DFT results

beta-NiAl
functional: rVV10
isotropic shear modulus: 72.0 GPa
isotropic Young's modulus: 188 GPa
isotropic Poisson's ratio: 0.306
elastic constant C11: 208 GPa
elastic constant C12: 138 GPa
elastic constant C13: 138 GPa
experiment: shear modulus 71.5 GPa (polycrystal, 295 K), Young's modulus 183.1 GPa (ultrasonic pulse-echo), Poisson's ratio 0.313 (polycrystal, 295 K), C11 212 GPa, C12 143.2 GPa (single crystal)

C₁₀H₂Cl₂O₂S₂ [P2₁/c, #14], at 4 GPa
functional: PET-OMat-S+D3(BJ) (machine-learned potential)
remark: without LO-TO splitting
top optical phonon: 3225 cm⁻¹